First-principles data

Compound  Symmetry  Case  Method  Remark  Result  observed
Pb2Te3  C2/c  conduction electrons  r2SCAN with spin–orbit coupling  The undoped crystal's own electrons and holes change the coefficient by 10 μV/K or more up to 10¹⁹ per cm³ at 600 K and up to 10²⁰ at 900 K, and the second set's often at heavier doping and lower temperature too. Those values, of which some even have their sign reversed, hang on the gap, and on giving electrons and holes the same relaxation time. r2SCAN usually makes a gap too narrow. HSE06 gives these bands a gap of 0.42 eV  Seebeck coefficient (1e+18 cm⁻³ doping, 600 K) -54 uV/K; Seebeck coefficient (1e+19 cm⁻³ doping, 600 K) -245 uV/K; Seebeck coefficient (1e+20 cm⁻³ doping, 600 K) -181 uV/K; Seebeck coefficient (1e+21 cm⁻³ doping, 600 K) -64 uV/K  -
HfIrCu  Cmcm  -  PBEsol  -  lowest optical phonon frequency at Γ (imaginary shown as negative) 85.21 cm-1  -
CuSbAs2  I-42d  -  r2SCAN+rVV10  -  Vzz at the Cu nucleus 0.09 ×10²¹ V/m²; asymmetry parameter η of the Cu EFG tensor 0.00; Cu quadrupolar coupling constant CQ (absolute value) 0.488 MHz; Cu NQR frequency ν_NQR (highest line) 0.244 MHz; Vzz at the Sb nucleus -0.55 ×10²¹ V/m²; asymmetry parameter η of the Sb EFG tensor 0.00  -
Ti4CN3(10-1) surface  P2/c  terminated by Ti4CN3 over Ti4CN3  r2SCAN  -  directionally averaged tensile surface stress 3.9 N/m  -
α-BeO  -  (11-20) plane strained biaxially by +0.75%  SCAN  -  E_strained − E_unstrained 0.963 meV/atom; average of the two in-plane principal stresses (tension taken as positive) 3.893 GPa  -
Rb3WO3F3  R3  -  r2SCAN  -  electron DOS effective mass 3.4 m_e; effective conduction band density of states (300 K) 1.6e+20 cm^-3; ΔE to next CB 0.32 eV; valence band DOS mass 34 m_e; effective DOS Nv (T = 300 K) 4.9e+21 cm^-3; energy offset between the first and second valence bands 0.18 eV  -
Ge6SiO8  F-43m  -  r2SCAN+rVV10  -  incompressibility 46 GPa  -
Sn4SSeTe2  R-3m  fixed Pb4SSeTe2 cell  PET-MAD-S 1.6 (machine-learned potential)  -  lowest optical phonon frequency at Γ (imaginary shown as negative) -82.03 cm-1  -
Sc3RuC4 on CdTe(001)  -  -  r2SCAN with HSE06 band edges  this method failed its lab check  ΦBn 0.30 eV; ΦBp 0.94 eV  -
Nb4N5  I4/m  at a temperature of 600 K  r2SCAN  -  size of cubic forces relative to harmonic forces in per cent for classical thermal motion 20; four-phonon share of heat-carrying phonon scattering in per cent 14; percentage contribution of tunneling to thermal conductivity 5  -
MgCuSn  F-43m  -  r2SCAN  -  incompressibility 73 GPa  -
CaMnPH  P4/nmm  -  r2SCAN  -  average volume per atom 15.8 Å^3/atom  -
MgZnSc3SbS8  P2_1/m  -  G0W0 from r2SCAN, with spin-orbit coupling where it matters, at 300 K  -  G0W0 hole density-of-states effective mass 3.95 m_e  -
Zr2PdAuGa2  P-6m2  1 + 1 superlattice  LDA  -  enthalpy of formation -0.72 eV/atom  -
Ti3VS6  P-31c  -  r2SCAN with spin–orbit coupling  -  V orbital moment for magnetization along the c axis -0.028 Bohr magnetons; V orbital magnetic moment (spin quantization axis along [1 −1 0]) -0.022 Bohr magnetons  -
Hg2ReO5(OH)  Cm  -  r2SCAN+rVV10  -  electron m* (∥ b) 0.56 m_e; conduction-band effective mass at 5° from the c axis 0.67 m_e; electron eff. mass (5° off the (100) normal) 0.84 m_e  -
RuIr2Te6  C2/m  -  r2SCAN  -  L* 77; CIELAB red-green coordinate a* -1; CIELAB b* 0.00; CIELAB chroma C* 1  -
Nd2ONBr  P3m1  -  r2SCAN  -  bromine 4p occupation number per atom 5.4; DOS-weighted average of E − E_VBM over occupied Br 4p states -3.35 eV  -
LiZnFeF6  P321  -  r2SCAN+U  -  in-plane (ab) hole effective mass 12 m_e; mh* along c 8.7 m_e  -
MnCrO4  Cmcm  at a temperature of 300 K  r2SCAN+U  -  median MFP of heat-carrying phonons 23 nm; v_median of heat-carrying phonons 3.0 km s⁻¹; median relaxation time τ of the heat carriers 7.5 ps  -
AgMo2AsS3  Pm  -  r2SCAN+rVV10  -  average volume per atom 19.5 Å^3/atom  -
SrAu2InAl  P4/nmm  -  r2SCAN  -  ρλ figure of merit along the worst transport axis 32.6 ×10⁻¹⁶ Ω m²  -
AgBi4F13  I-4  -  r2SCAN  -  Vzz at the Ag nucleus -7.23 ×10²¹ V/m²; asymmetry parameter η of the Ag EFG tensor 0.00; Vzz at the Bi nucleus -17.4 ×10²¹ V/m²; asymmetry parameter η of the Bi EFG tensor 0.38; Bi quadrupolar coupling constant CQ (absolute value) 177 MHz; Bi NQR frequency ν_NQR (highest line) 29.2 MHz  -
SrThP2S8  P4_2/mbc  -  r2SCAN+rVV10  -  K/G 2.01; speed of sound (longitudinal) 4.01 km s⁻¹; vt 2.19 km s⁻¹; vm 2.44 km s⁻¹; Debye characteristic temperature 250 K; glass limit of κ_lat 0.55 W/m·K  -
TiAgZnIn  P4mm  -  PBEsol  -  density of states within about 0.2 eV of the Fermi energy 0.550 states/eV per atom; mean magnitude of the group velocity on the Fermi surface 3.929 10⁵ m/s; arithmetic mean of the Voigt and Reuss shear moduli 43.84 GPa; E_VRH 115.9 GPa; second-order elastic constant C11 158.3 GPa; second-order elastic constant C12 77.32 GPa  -
C16H13Cl  P-1  -  r2SCAN+rVV10  -  electron DOS effective mass 4.0 m_e; effective conduction band density of states (300 K) 2e+20 cm^-3; ΔE to next CB 0.17 eV; hole mass 17 m_e; valence band DOS mass 8.6 m_e; effective DOS Nv (T = 300 K) 6.3e+20 cm^-3  -
Ni9ZnSn2  P4/mmm  -  r2SCAN  -  calculated VBM–CBM gap 0.00 eV  -
LiSH  Ama2  -  HSE06  -  average volume per atom 15.8 Å^3/atom  volume = 15.90 Å³/atom (diffraction)
Ba2PdHO2(001) surface  Immm  -  the study of adsorption in BEEF-vdW (on RPBE's structures)  -  BEEF-vdW ensemble uncertainty in the O adsorption energy 0.17 eV  -
Mg2Co5ZnB2  P4/mbm  -  r2SCAN  -  Vzz at the Mg nucleus -0.50 ×10²¹ V/m²; asymmetry parameter η of the Mg EFG tensor 0.37; Mg quadrupolar coupling constant CQ (absolute value) 2.39 MHz; Mg NQR frequency ν_NQR (highest line) 0.698 MHz; Vzz at the Zn nucleus 0.89 ×10²¹ V/m²; asymmetry parameter η of the Zn EFG tensor 0.23  -
Ta6W5Mo  Immm  -  r2SCAN  -  enthalpy of formation -0.12 eV/atom  -
MnGa4O8  C2/m  -  r2SCAN  not an altermagnet  maximum spin polarization of the current over all directions 0.00 %; max. AM spin splitting 0.00 eV; average altermagnetic spin splitting 0.000 eV  -